According to HSE06, orthorhombic ZnAl2GeN4 [#31] has a calculated band gap of 4.4 eV.
According to HSE06, monoclinic yttrium bismuth oxide YBi15O24 [#6] has a calculated band gap of 2.6 eV.
At the HSE06 level, orthorhombic Ag3NbTe2S2 [#35] shows a calculated band gap of 1.7 eV.
According to PBEsol, rhombohedral magnesium bismuth hafnium oxide MgBi2HfO6 [#146] (+4.5% shear strain between [11-20] and [0001]) has a calculated band gap of 3.0 eV.
According to HISS, monoclinic strontium tin sulfide Sr2SnS3 (100) [#15] (12.6 Å film) has a calculated band gap of 1.9 eV.
At the HSE06 level, orthorhombic barium indium iridium oxide Ba4InIrO8 [#65] shows a calculated band gap of 1.6 eV.
According to r2SCAN, orthorhombic Ti-Ru compound Ti3Ru [#71] has a calculated band gap of 0.0 eV.
According to HSE06, triclinic Cr(PO4)(OH) [#2] has a calculated band gap of 1.6 eV.
According to TPSS, orthorhombic BeSnPAs [#24] has a calculated band gap of 0.8 eV.
At the r2SCAN level, Ag3Mg4F12 [Im-3] shows a calculated band gap of 0.0 eV.
According to HSE06, hexagonal Sc-Co-Ag compound Sc3Co2Ag3 [#189] has a calculated band gap of 0.0 eV.
At the HSE03 level, cubic Zn-Pd-Cu compound ZnPd2Cu [#225] (+0.8% biaxial strain in the (110) plane) shows a calculated band gap of 0.0 eV.
According to r2SCAN+D3(BJ), monoclinic Zr2Pt3SSe9 [#8] has a calculated band gap of 0.5 eV.
According to AM05, cubic Mo-Zn compound Mo3Zn [#223] has a calculated band gap of 0.0 eV.
According to G0W0@r2SCAN, NaInO2 [R-3m] (on the r2SCAN structure) has a calculated band gap of 4.3 eV. In the lab, it shows a band gap of 3.9 eV (rhombohedral delafossite, powder, diffuse reflectance spectroscopy).
At the r2SCAN level, A15 W (+0.75% biaxial strain in the (001) plane) shows a calculated band gap of 0.0 eV. Experiment gives unstrained W (β, Pm-3n) a band gap of 0 eV (a metal, no gap).